Computed values

HSEsol gives Ca₂I₆Mn (P3̄1m, no. 162) a largest spin moment on one atom of 4.713 μB.

r2SCAN predicts that AgNa₄ (I4₁/a, no. 88) has a calculated band gap of 0.00 eV.

r²SCAN shifted to the HSE06 gap predicts that F₆NaNpTl (P3̄1c, no. 163) has a refractive index at 589 nm (across c) of 1.52 and a refractive index at 589 nm (along c) of 1.51.

r2SCAN predicts that a two-dimensional crystal of At₂Sn (two layers, parallel, At over At) has a calculated smallest direct gap of 1.933 eV.

r2SCAN gives PtHg (P6/mmm) a net magnetic moment of 0.00 μB per atom.

MACE-MPA-0 (machine-learned potential) predicts that Y2CN2O2 (P63/mmc) has a volume of 14.3 Å³ per atom.

r2SCAN gives Co₂V₂Y (I4/mmm, no. 139) a mean Bader charge (Y) of 1.63 e, a mean Bader charge (V) of 0.69 e and a mean Bader charge (Co) of -1.51 e.

r²SCAN+rVV10 gives I-42d MgSiAs2(110) on I-42d MgGeP2(110) (remark: not checked against measurements) a valence offset (film less substrate) of 0.31 eV and a conduction offset (film less substrate) of 0.07 eV.

rVV10 predicts that a two-dimensional crystal of ordered In₀.₇₅Ga₀.₂₅Se (Cm, no. 8) (1 layer) has a cleavage energy of 0.32 J/m².

HSE06+D3 gives Bi₂SbScTe₆ (Pm, no. 6) a lattice constant a of 7.451 Å, a lattice constant b of 4.268 Å, a lattice constant c of 10.71 Å, a density of 6.775 g/cm³, a mean distance to the nearest neighbour of 2.952 Å and a β of the conventional cell of 103.5 °.

r2SCAN predicts that AlB2-type DyGa₂ has an elastic constant (C11) of 200 GPa, an elastic constant (C12) of 62.1 GPa, an elastic constant (C13) of 33.1 GPa, an elastic constant (C33) of 126 GPa and an elastic constant (C44) of 60.1 GPa.

HSE12s predicts that DySnO (P4/nmm) (remark: not the ground state) has a density of states within about 0.2 eV of the Fermi level of 0.170 states/eV per atom, a spin polarisation near the Fermi level of -1.98 % and a largest spin moment on one atom of 4.956 μB.

When MgNb2O6 (Pbcn) is measured, the optical gap is 4.2 eV (single crystal, 15 K, optical absorption edge). HSE06 gives MgNb2O6 (Pbcn) a calculated band gap of 5.20 eV.

r²SCAN+rVV10 gives BaCuMgTe₃ (Cmcm, no. 63) an absorption of a small sphere in water (400 to 700 nm) of 2.4 μm²/μm³ and an absorption of a small sphere in water (700 to 1350 nm) of 15 μm²/μm³.

r²SCAN+rVV10 predicts that Ba2Ag2AsP (P-6m2) has a formation energy of -0.92 eV per atom.

r2SCAN predicts that La2MoO6 (I-42m) (at 6 GPa) has an onset of strong absorption (10 per μm) of 4.512 eV, a reflectance at 589 nm of 13.64 %, a refractive index at 589 nm of 2.171, an extinction coefficient at 589 nm of 0.000, a refractive index at 193 nm of 2.632 and an extinction coefficient at 193 nm of 1.149.

r2SCAN gives α-GeO₈P₂Sr (at 300 K) a lattice thermal conductivity of 3.4 W/(m K), an isotopically pure lattice thermal conductivity of 3.4 W/(m K), a lattice thermal conductivity in 100 nm grains of 2.6 W/(m K), a lattice thermal diffusivity of 1.5 mm²/s, an isochoric heat capacity of 2.19 MJ/(m³ K) and a heat capacity weighted anharmonic linewidth percent of frequency of 2.0.

r2SCAN gives CrMoW₄ (P4/mmm, no. 123) a calculated band gap with spin-orbit coupling of 0.00 eV.

r2SCAN predicts that La₂MnS₆Zr (P2₁/c, no. 14) (at 300 K) has a frequency below which heat is carried (50%) of 41 cm-1 and a frequency below which heat is carried (90%) of 130 cm-1.

r2SCAN gives a neutral vacancy on the Si sublattice in Co₂HfSi₂ (I4/mmm, no. 139) (Si-rich) a unrelaxed formation energy of 3.83 eV and a change of net moment of 0.0 μB.

HSE06 + spin-orbit coupling predicts that holes in BaF₈Sn₂Zn (P1̄, no. 2) has a Seebeck coefficient at 600 K (doping 1e+18 per cm³) of 714 μV/K, a Seebeck coefficient at 600 K (doping 1e+19 per cm³) of 516 μV/K, a Seebeck coefficient at 600 K (doping 1e+20 per cm³) of 318 μV/K and a Seebeck coefficient at 600 K (doping 1e+21 per cm³) of 126 μV/K.

MGGAC predicts that ordered In₀.₂Al₀.₈P₀.₆As₀.₄ (R3m, no. 160) has a mean electron effective mass of 0.35 electron masses.

r2SCAN predicts that Cu₂La₂Ni₁₅ (R3̄m, no. 166) has a net magnetic moment of 0.36 μB per atom.

GFN1-xTB (tight binding) predicts that ordered AgCl₀.₅I₀.₅ (P3m1, no. 156) (+1.5% uniaxial strain along [11-20]) has a calculated smallest direct gap of 2.293 eV.